r2SCAN gives amorphous Ni₇₆W₁₂Si₁₂ (at.%) (remark: a learned potential made the glass; some cells are partly ordered; this method failed its lab check) a lattice thermal conductivity κ_L at room temperature of 0.82 W m⁻¹ K⁻¹. r²SCAN+rVV10 predicts that RbMgI3 (Pnma) (at 300 K) has a force from third-order IFCs as % of that from second-order IFCs at classical thermal displacements of 25, a four-phonon percentage of the total scattering rate of heat-carrying phonons of 12 and a percentage of lattice thermal conductivity from wave-like tunnelling of 23. vdW-DF2 gives ZrNi5As (P4/mmm) a near-Fermi-level density of states (DOS, window half-width ≈ 0.2 eV) of 0.506 states/eV per atom. r2SCAN predicts that KZnBP₂O₈ (C2/c) has an abs(C_Q) for B of 0.130 MHz and a maximum boron nuclear quadrupole resonance (NQR) frequency of 0.066 MHz. r2SCAN gives Nb2GaC MAX phase (P63/mmc) an interband part of Im ε(ω) at a photon energy of 3 eV of 24 and an interband part of Im ε(ω) at a photon energy of 5 eV of 13. r²SCAN+rVV10 gives Y₈Ge₃PTe₄ (R3̄m) a σ_abs/V for a small spherical nanoparticle in water at λ = 400–700 nm of 13 μm²/μm³ and a σ_abs/V for a small spherical nanoparticle in water at λ = 700–1350 nm of 4.3 μm²/μm³. r2SCAN gives Rb2GeB4O9 (P21) an electron density-of-states effective mass of 0.59 mₑ, an effective conduction band density of states (300 K) of 1.1e+19 cm⁻³, an energy separation to the next conduction band of 0.61 eV, a hole mass of 40 mₑ, a hole density-of-states effective mass of 21 mₑ and an effective density of states at the valence band edge at room temperature of 2.4e+21 cm⁻³. r2SCAN predicts that Mn₅Ni intermetallic (Amm2) has a net spin moment of 0.00 Bohr magnetons per atom. r²SCAN+rVV10 gives (H3O)4PtHfF12 (P-1) an enthalpy of formation of -1.85 eV per atom. r2SCAN predicts that Cu₂MgSe₂ (copper magnesium selenide) (Pnnm) has an effective mass of electrons of 0.09 mₑ. r2SCAN gives TiTa(PO₄)₃ (R3c) a Fröhlich polaron constant α of conduction electrons of 7.39 and an average longitudinal optical (LO) phonon energy of 92 meV. r2SCAN predicts that AgMg₄(AsO₄)₃ (I4̄2d) has an E_hull of 0.0 meV/atom, an E_coh per atom of 4.67 eV per atom and a mass density of 4.57 g/cc. r2SCAN gives Y₂Mn₂Ni₁₅ intermetallic (R3̄m) a V_zz at the Y nucleus of 4.04 ×10²¹ V/m², an asymmetry parameter of the electric field gradient at Y of 0.00, a V_zz at the Mn nucleus of 4.15 ×10²¹ V/m², an asymmetry parameter of the electric field gradient at Mn of 0.00, an abs(C_Q) for Mn of 33.1 MHz and a maximum manganese nuclear quadrupole resonance (NQR) frequency of 9.94 MHz. r²SCAN+rVV10 predicts that Fr₂LiSbCl₆ (Fm3̄m) has a mean atoms-in-molecules (AIM) charge on Fr of 0.88 e, a mean atoms-in-molecules (AIM) charge on Li of 0.92 e, a mean atoms-in-molecules (AIM) charge on Sb of 1.71 e and a mean atoms-in-molecules (AIM) charge on Cl of -0.73 e. r²SCAN+U predicts that the (0001) surface of PbNiF6 (R-3) (ending in half a plane of Ni over 3 F) has a surface relaxation Δz of the outer Ni atoms (relative to the slab center, outward positive) of -2.46 Å. r2SCAN predicts that Sr3RhAg (P21/c) has a ħω_p of 1.77 eV, an RMS Fermi velocity of 2.83 ×10⁵ m/s, a ρ_0 × λ of 47.0 ×10⁻¹⁶ Ω m², a minimum plasma frequency of 1.70 eV, a plasma frequency along the direction where it is highest of 1.83 eV and a resistivity–mean free path product along the best axis of 44.2 ×10⁻¹⁶ Ω m². r2SCAN predicts that ZnTeO4 (P2/c) has a calculated E_g (direct) of 1.87 eV and a bandgap calculated with spin–orbit coupling (SOC) of 1.50 eV. r2SCAN predicts that SrAg₂O₃ (strontium silver oxide) (Pmmn) has a reflectance (λ = 450 nm) of 33 %, a reflectance (λ = 550 nm) of 42 %, a reflectance (λ = 633 nm) of 46 % and a reflectance (λ = 650 nm) of 47 %. PET-MAD-S 1.6 (machine-learned potential) predicts that ZnTe (P6422) (+0.75% uniaxial strain along [0001]) has an energy difference ΔE with respect to the unstrained lattice of 0.326 meV/atom and a σ (uniaxial, tension positive) of 0.538 GPa. r2SCAN gives CaMgAu₂Al intermetallic (I4̄m2) an electron occupation of the 5d subshell per gold atom of 9.7, an occupied Au 5d band center relative to the Fermi level of -5.27 eV, an electron occupation of the 3p subshell per aluminum atom of 2.8 and an occupied Al 3p band center relative to the Fermi level of -3.19 eV. PBE0 predicts that an interstitial Cu atom neighboring Hf-site Ca in monoclinic hafnium dioxide (P2₁/c) has a (2+/+) level relative to the valence band maximum of 0.69 eV, a (+/0) level relative to the valence band maximum of 1.46 eV, a (0/−) level relative to the valence band maximum of 3.42 eV and a (−/3−) level relative to the valence band maximum of 5.58 eV. r²SCAN+U gives LuNiO3 (P21/c) a V/N of 10.3 Å³ per atom. In experiments on it, the volume is 10.31 Å³/atom (diffraction). r²SCAN+U+rVV10 gives CsMoH2Br8 (P-1) a calculated bandgap energy of 0.42 eV. r²SCAN+rVV10 with HSE06 band edges gives P42/mnm TiO2(100) on C2/m Zn2V2O7(111) a valence band offset ΔE_v (positive if lower in the substrate) of 0.37 eV and a conduction band offset ΔE_c (positive if lower in the substrate) of 0.29 eV. r²SCAN + spin-orbit coupling predicts that MgZn2P2 (P-3m1) (remark: The undoped crystal's own electrons and holes change the coefficient by 10 μV/K or more up to 10¹⁸ per cm³ at 900 K, and the second set's often at heavier doping and lower temperature too. Those values hang on the gap, and on giving electrons and holes the same relaxation time. r2SCAN usually makes a gap too narrow. HSE06 gives these bands a gap of 1.22 eV) has an intrinsic σ/τ along the a axis at 600 K of 0.0017 ×10¹⁸ per Ω m s, an intrinsic σ/τ along the a axis at 900 K of 0.067 ×10¹⁸ per Ω m s, a σ_c/τ (undoped, 600 K) of 0.0015 ×10¹⁸ per Ω m s and a σ_c/τ (undoped, 900 K) of 0.052 ×10¹⁸ per Ω m s. r2SCAN gives L21 TiFe₂Ga (remark: doubtful: the cell is unstable against strain in DFT) a c11 of 28.66 GPa, a c12 of 171.6 GPa and a c44 of 28.69 GPa. r2SCAN gives AgHfO(PO₄) (C2/c) (at 300 K) a median heat-carrier MFP of 2.3 nm, a median speed of heat-carrying phonons of 2.0 km/s and a median relaxation time of heat-carrying phonons of 0.90 ps. r²SCAN+rVV10 predicts that CaZn₂P₂(0001) (P3̄m1) with a GeTe(111) (Fm3̄m) overlayer has a work per unit area to separate the interface into two free surfaces of 0.569 J/m^2, a shortest film–substrate distance of 2.51 Å and a dipole-induced potential shift at the interface of -0.376 eV. HSE06 gives Cu3Zn(P2O7)2 (P21/c) a calculated E_g (direct) of 3.93 eV. r2SCAN predicts that Na2C2O4 (P21/c) has an elastic constant C46 of 1.0 GPa. MACE-MPA-0 (machine-learned potential) predicts that LiIrSe₂ (lithium iridium selenide) (R3̄m) (on the lattice of LiIrS2) has a frequency of the lowest Γ-point optical mode (negative values denote imaginary frequencies) of 172.9 cm-1. r²SCAN with HSE06 band edges predicts that K on Ba's site in BaMo3O10 (P21/c) (in the growth that favours it most) (remark: further charges may be stable) has a formation energy in the +3 charge state with the Fermi level at the valence band maximum of -2.68 eV, a formation energy in the +1 charge state with the Fermi level at the valence band maximum of 0.29 eV and a formation energy in the -1 charge state with the Fermi level at the valence band maximum of 2.80 eV.